GAM gives ZrAgIn (space group F-43m, cubic) a softest optical mode frequency at q = 0 (negative if unstable) of 142.3 1/cm. PBEsol predicts that CuAl<sub>2</sub>PSe<sub>2</sub> (space group I-4m2, tetragonal) has a ΔE<sub>f</sub> of -0.6 eV atom⁻¹. r²SCAN+rVV10 with HSE06 band edges gives cubic scandium fluoride (110) on top of orthorhombic silver sulfate (011) a valence band offset (film relative to the substrate) of -3.40 eV and a conduction band offset (film relative to the substrate) of 2.23 eV. r2SCAN predicts that RbNaNiAs2 (space group Cmcm) has a hole effective mass along the c axis of 0.44 m_e, a b-axis hole effective mass of 6.1 m_e and a hole mass along the a-axis of 13 m_e. r²SCAN+rVV10 with HSE06 band edges predicts that tetragonal Ba<sub>2</sub>Nb<sub>5</sub>O<sub>9</sub>(001) on an antifluorite potassium telluride (111) substrate (remark: this method failed a lab check: a barrier's change between two metals on one substrate) has an electron Schottky barrier of 0.869 eV and a hole Schottky barrier of 1.91 eV. r²SCAN+rVV10 gives Fr<sub>2</sub>ThPo<sub>3</sub> (space group C2/m, monoclinic) an energy above the convex hull of 0.0 meV atom⁻¹, a crystallographic density D<sub>x</sub> of 7.34 g/cc and a formation energy E<sub>f</sub> calculated with spin–orbit coupling (SOC) of -1.081 eV atom⁻¹. r2SCAN predicts that GdY2Mg3Pd2Ag (space group Amm2) has a Gd 5d orbital occupancy per atom of 2.3, a mean energy of the filled gadolinium 5d states measured from the Fermi level of -1.87 eV, a Gd 4f orbital occupancy per atom of 7.0, a mean energy of the filled gadolinium 4f states measured from the Fermi level of -5.60 eV, an Y 4d orbital occupancy per atom of 2.2 and a mean energy of the filled yttrium 4d states measured from the Fermi level of -1.86 eV. r2SCAN gives Rh<sub>7</sub>Bi<sub>4</sub>S<sub>4</sub> (space group C2/m, monoclinic) a Rh 4d PDOS at E<sub>F</sub> (states/eV/Rh atom) of 0.67, a Bi 6s PDOS at E<sub>F</sub> (states/eV/Bi atom) of 0.10, a Bi 6p PDOS at E<sub>F</sub> (states/eV/Bi atom) of 0.33 and a S 3p PDOS at E<sub>F</sub> (states/eV/S atom) of 0.21. HSE06 gives Ti<sub>2</sub>GaO (space group R3m, rhombohedral) a softest optical mode frequency at q = 0 (negative if unstable) of 122.4 1/cm. LDA gives rock salt europium monosulfide a bulk elastic modulus of 68 GPa. In the lab, it shows a bulk modulus of 61.5 GPa (NaCl-type (B1), X-ray diffraction under pressure). r2SCAN gives Y<sub>2</sub>ZnGa<sub>2</sub> (space group C2/m, monoclinic) a modulus of rigidity (G) of 56.0 GPa, an elastic modulus of 135 GPa, a Poisson coefficient of 0.21, a crystallographic density D<sub>x</sub> of 5.95 g/cc, a hydrostatic bulk modulus of 77.2 GPa and a universal anisotropic index of 0.13. r²SCAN+rVV10 gives NaTl3Np2S6 (space group C2/m) a magnetization M of 0.0 μB per atom.